{"compound": "SnNi₅Nd", "space_group": "P6₃/mmc", "method": "DFT (r2SCAN)", "convex hull distance ΔE_hull [meV per atom]": 6, "total DOS at the Fermi energy [per eV per atom]": 0.67, "Sommerfeld constant without mass enhancement [mJ/(mol K²)]": 10.99, "density [g/cm^3]": 9.12, "total mag. moment w/o 4f contribution [μB per formula unit]": 0.00, "ΔE_f with SOC [eV per atom]": -0.293}
{"compound": "Al₄MgY", "space_group": "P3̄m1", "method": "DFT (r2SCAN)", "convex hull distance ΔE_hull [meV per atom]": 28, "cohesive energy E_c [eV per atom]": 3.66, "total DOS at the Fermi energy [per eV per atom]": 0.40, "Sommerfeld constant without mass enhancement [mJ/(mol K²)]": 5.64, "density [g/cm^3]": 3.18, "expt.": "Al4MgY (MgZn2 type, P63/mmc): density = 3.48 g/cm³ (X-ray density, X-ray diffraction)"}
{"compound": "ZrRuRhGa", "space_group": "F-43m", "method": "DFT (r2SCAN)", "convex hull distance ΔE_hull [meV per atom]": 0.0, "cohesive energy E_c [eV per atom]": 5.90, "total DOS at the Fermi energy [per eV per atom]": 0.07, "Sommerfeld constant without mass enhancement [mJ/(mol K²)]": 0.64, "density [g/cm^3]": 9.86}
{"compound": "WSrON₂", "space_group": "Pca2₁", "method": "DFT (r2SCAN)", "heat capacity at 50 K and constant volume [J/(mol K)]": 19.5, "heat capacity at 100 K and constant volume [J/(mol K)]": 46.5, "heat capacity at 200 K and constant volume [J/(mol K)]": 79.0, "heat capacity at 298 K and constant volume [J/(mol K)]": 95.5, "heat capacity at 600 K and constant volume [J/(mol K)]": 114.5, "heat capacity at 1000 K and constant volume [J/(mol K)]": 121.0}
{"compound": "BiTlP₂S₆", "space_group": "P2₁", "method": "DFT (r2SCAN)", "phonon entropy S_ph(50 K) [J/(mol K)]": 65, "phonon entropy S_ph(100 K) [J/(mol K)]": 141, "phonon entropy S_ph(200 K) [J/(mol K)]": 256, "phonon entropy S_ph(298 K) [J/(mol K)]": 338, "phonon entropy S_ph(600 K) [J/(mol K)]": 499, "phonon entropy S_ph(1000 K) [J/(mol K)]": 623}
{"compound": "SnAlRu₃Y", "space_group": "P6̄m2", "method": "PBEsol+DMFT", "Sommerfeld parameter γ [mJ/(mol K²)]": 22.398}
{"compound": "Mn₆WV₅", "space_group": "Cmmm", "method": "DFT (r2SCAN)", "convex hull distance ΔE_hull [meV per atom]": 56, "cohesive energy E_c [eV per atom]": 4.36, "total DOS at the Fermi energy [per eV per atom]": 0.68, "Sommerfeld constant without mass enhancement [mJ/(mol K²)]": 19.3, "density [g/cm^3]": 7.91, "ΔE_f with SOC [eV per atom]": -0.133}
{"compound": "Sr2Pd3Bi4", "space_group": "Fmmm", "method": "r2SCAN+rVV10", "convex hull distance ΔE_hull [meV per atom]": 82, "cohesive energy E_c [eV per atom]": 3.62, "total DOS at the Fermi energy [per eV per atom]": 0.46, "Sommerfeld constant without mass enhancement [mJ/(mol K²)]": 9.72, "density [g/cm^3]": 9.23, "ΔE_f with SOC [eV per atom]": -0.554}
{"compound": "InPd₃Zr₂", "space_group": "P3̄m1", "method": "DFT (r2SCAN)", "convex hull distance ΔE_hull [meV per atom]": 62, "cohesive energy E_c [eV per atom]": 5.04, "total DOS at the Fermi energy [per eV per atom]": 0.62, "Sommerfeld constant without mass enhancement [mJ/(mol K²)]": 8.76, "density [g/cm^3]": 9.33}
{"compound": "amorphous Si49Al34Ca17 oxide", "method": "r2SCAN+rVV10", "remark": "a learned potential made the glass", "vibrational entropy at 300 K [k_B per atom]": 1.82, "zero-point vibrational energy (ZPVE) [meV per atom]": 94.4}
{"compound": "Al₂Zn₃Ca₃", "space_group": "Pnma", "method": "DFT (r2SCAN)", "convex hull distance ΔE_hull [meV per atom]": 46, "cohesive energy E_c [eV per atom]": 2.52, "total DOS at the Fermi energy [per eV per atom]": 0.57, "Sommerfeld constant without mass enhancement [mJ/(mol K²)]": 10.64, "density [g/cm^3]": 3.30}
{"compound": "Ni₂Pt₅Co₂Pd", "space_group": "P2/m", "system": "-1% uniaxial strain parallel to [100]", "method": "PBEsol+DMFT", "Sommerfeld parameter γ [mJ/(mol K²)]": 123.5}
{"compound": "WSrF₆", "space_group": "P1̄", "method": "r2SCAN+U", "phonon entropy S_ph(50 K) [J/(mol K)]": 26.4, "phonon entropy S_ph(100 K) [J/(mol K)]": 75.2, "phonon entropy S_ph(200 K) [J/(mol K)]": 160.0, "phonon entropy S_ph(298 K) [J/(mol K)]": 223.2, "phonon entropy S_ph(600 K) [J/(mol K)]": 350.4, "phonon entropy S_ph(1000 K) [J/(mol K)]": 449.6}
{"compound": "Ba2HfSe2S2", "space_group": "I4/mmm", "method": "r2SCAN+rVV10", "phonon entropy S_ph(50 K) [J/(mol K)]": 46.2, "phonon entropy S_ph(100 K) [J/(mol K)]": 119.0, "phonon entropy S_ph(200 K) [J/(mol K)]": 219.1, "phonon entropy S_ph(298 K) [J/(mol K)]": 284.2, "phonon entropy S_ph(600 K) [J/(mol K)]": 403.2, "phonon entropy S_ph(1000 K) [J/(mol K)]": 491.4}
{"compound": "Cr₃Ca₂O₈", "space_group": "P1̄", "method": "r2SCAN+U", "phonon entropy S_ph(50 K) [J/(mol K)]": 8, "phonon entropy S_ph(100 K) [J/(mol K)]": 38, "phonon entropy S_ph(200 K) [J/(mol K)]": 126, "phonon entropy S_ph(298 K) [J/(mol K)]": 211, "phonon entropy S_ph(600 K) [J/(mol K)]": 402, "phonon entropy S_ph(1000 K) [J/(mol K)]": 559}
{"compound": "BaTe", "space_group": "P63/mmc", "method": "DFT (r2SCAN)", "entropy at 298.15 K [J/(mol K)]": 100.80, "expt.": "BaTe (Fm-3m): standard entropy = 99.6 J/(mol K) (298 K)"}
{"compound": "SmPdZn", "space_group": "P-62m", "method": "DFT (r2SCAN)", "convex hull distance ΔE_hull [meV per atom]": 9, "total DOS at the Fermi energy [per eV per atom]": 0.66, "Sommerfeld constant without mass enhancement [mJ/(mol K²)]": 4.65, "density [g/cm^3]": 8.83}
{"compound": "Bi₂PtFeHf₂", "space_group": "I4̄2d", "method": "DFT (r2SCAN)", "heat capacity at 50 K and constant volume [J/(mol K)]": 57.6, "heat capacity at 100 K and constant volume [J/(mol K)]": 108.6, "heat capacity at 200 K and constant volume [J/(mol K)]": 136.8, "heat capacity at 298 K and constant volume [J/(mol K)]": 143.4, "heat capacity at 600 K and constant volume [J/(mol K)]": 148.2, "heat capacity at 1000 K and constant volume [J/(mol K)]": 149.4}
{"compound": "LaCa₃Sr₂Te₆", "space_group": "C2/m", "method": "r2SCAN+rVV10", "convex hull distance ΔE_hull [meV per atom]": 29, "cohesive energy E_c [eV per atom]": 4.40, "total DOS at the Fermi energy [per eV per atom]": 0.25, "Sommerfeld constant without mass enhancement [mJ/(mol K²)]": 7.0, "density [g/cm^3]": 4.93, "ΔE_f with SOC [eV per atom]": -1.914}
{"compound": "MgCa₃P", "space_group": "P2₁/m", "method": "r2SCAN+rVV10", "convex hull distance ΔE_hull [meV per atom]": 57, "cohesive energy E_c [eV per atom]": 3.07, "total DOS at the Fermi energy [per eV per atom]": 0.39, "Sommerfeld constant without mass enhancement [mJ/(mol K²)]": 4.55, "density [g/cm^3]": 1.93}
{"compound": "Mn₂PrBaO₅", "space_group": "P4/mmm", "method": "DFT (r2SCAN)", "convex hull distance ΔE_hull [meV per atom]": 0.0, "total DOS at the Fermi energy [per eV per atom]": 0.08, "Sommerfeld constant without mass enhancement [mJ/(mol K²)]": 1.80, "density [g/cm^3]": 6.41, "total mag. moment w/o 4f contribution [μB per formula unit]": 0.00}
{"compound": "NiCu₂Ir", "space_group": "I4/mmm", "method": "PBEsol+DMFT", "Sommerfeld parameter γ [mJ/(mol K²)]": 24.348}
{"compound": "CuMgLa", "space_group": "P6̄2m", "method": "DFT (r2SCAN)", "convex hull distance ΔE_hull [meV per atom]": 9, "cohesive energy E_c [eV per atom]": 3.34, "total DOS at the Fermi energy [per eV per atom]": 0.90, "Sommerfeld constant without mass enhancement [mJ/(mol K²)]": 6.36, "density [g/cm^3]": 5.25}
{"compound": "Ge-I", "method": "DFT-LDA", "average linear CTE at 300 K [×10⁻⁶ K⁻¹]": 5.988, "mode-averaged Grüneisen parameter at T = 300 K": 0.752, "Cp (300 K) [J/(mol K)]": 23.16, "entropy at 298.15 K [J/(mol K)]": 31.88, "expt.": "linear thermal expansion coefficient = 6.1 10⁻⁶/K (273 to 373 K), Grüneisen parameter = 0.785 (295 K, from compiled thermal expansion), heat capacity = 23.4 J/(mol K) (diamond, 298 K), standard entropy = 31.09 J/(mol K) (cubic, 298.15 K)"}